{"compound": "NdB4", "space_group": "P4/mbm", "measured": "formation enthalpy -266 kJ/mol, or -0.552 eV per atom (at 298 K)", "method": "BLYP", "formation energy [eV atom⁻¹]": -0.52}